The element Rh has an electron affinity of 1.14 eV. In the gas phase, Hf has an electron affinity of 0.18 eV as a free atom. The element Pt has an electron affinity of 2.13 eV. The element Co has an electron affinity of 0.66 eV. For Cu, the electron affinity is 1.24 eV. What is the electron affinity of Cd? It is zero or negative, since the atom doesn't bind an extra electron.